- LiCu2Sn (P63/mmc, Z = 2, single crystal, 290 K, single-crystal X-ray diffraction): unit-cell volume (measured) 122.1 Å³, or 15.26 Å³ per atom